Calculated properties

| formula | space group | system | method | result | experimental value |
|---|---|---|---|---|---|
| NbO2 | Pna2_1, orthorhombic | - | G0W0 with spin-orbit coupling | calculated band gap 1.09 eV | NbO2 (I41/a): band gap 0.88 eV |
| SnZn2SeS2 | C2/m, monoclinic | - | AM05 | calculated direct band gap 0.172 eV | - |
| LaPdMnGe2 | I-4m2, tetragonal | at 5 GPa | DFT-LDA | density of states within about 0.2 eV of the Fermi energy 0.901 states/eV per atom; spin polarization near the Fermi level -6.50 %; maximum local spin moment 2.655 Bohr magnetons | - |
| Ba3Co10O17 | R-3m, rhombohedral | - | HSE06 hybrid DFT | max abs(m) in Co atomic spheres 2.59 Bohr magnetons; max abs(m) in O atomic spheres 0.13 Bohr magnetons | - |
| YCu2 on BAs(110) | - | - | r2SCAN meta-GGA | interfacial energy -0.37 J/m² | - |
| LaSe2 | Pma2, orthorhombic | - | r²SCAN+rVV10 | ∂E_g/∂p -51.6 meV/GPa; calculated volume deformation potential of the band gap a_V 3.62 eV; calculated slope of the minimum direct gap vs. ln(V/V_0) 3.10 eV; bulk modulus of elasticity 70.2 GPa | - |
| FeNi2 | I4/mmm, tetragonal | - | r2SCAN meta-GGA | net magnetization 1.41 μ_B/atom | FeNi2 (alloy, Fm-3m): saturation moment per atom 1.444 μB (2 K, SQUID) |
| Sr2Pt5Ag5 | Pmmm, orthorhombic | - | r2SCAN meta-GGA | formation energy per atom -0.42 eV/atom | - |